DFT results

yttrium triamide (Y(NH2)3) (R-3, no. 148) | r2SCAN+U ΔSCF, scaled to measurement | estimated energy of Ce³⁺'s lowest 4f-5d absorption 3.10 eV
Ca2PN3 (Cmce) | r2SCAN+U ΔSCF, scaled to measurement | estimated energy of Ce³⁺'s lowest 4f-5d absorption 2.39 eV
Ba2LuH3O2 (Cccm, no. 66) | r2SCAN+U ΔSCF, scaled to measurement | estimated energy of Ce³⁺'s lowest 4f-5d absorption 2.11 eV
Ca3NF3 (Pm-3m, no. 221) | r2SCAN+U ΔSCF, scaled to measurement | estimated energy of Ce³⁺'s lowest 4f-5d absorption 2.41 eV
elpasolite cesium sodium gadolinium chloride | r2SCAN+U ΔSCF, scaled to measurement | estimated energy of Ce³⁺'s lowest 4f-5d absorption 3.59 eV
CaLuAlO4 (Pnma), site: Lu | r2SCAN+U ΔSCF, scaled to measurement | estimated energy of Ce³⁺'s lowest 4f-5d absorption 3.13 eV
Ba5Nb2O9(O2) (C2/c, no. 15) | PBEsol ΔSCF, scaled to measurement | estimated energy of Ce³⁺'s lowest 4f-5d absorption 3.01 eV
Li8Ba3Ca3Si4N12 (P2, no. 3) | r2SCAN+U ΔSCF, scaled to measurement | estimated energy of Ce³⁺'s lowest 4f-5d absorption 2.11 eV